Calculated properties

We ran r²SCAN+rVV10 on kesterite-type Cu2MgSnS4 and found that its calculated energy band gap is 0.68 eV. In experiments on Cu2MgSnS4 (I-4), the band gap is 1.55 eV (film, optical absorption).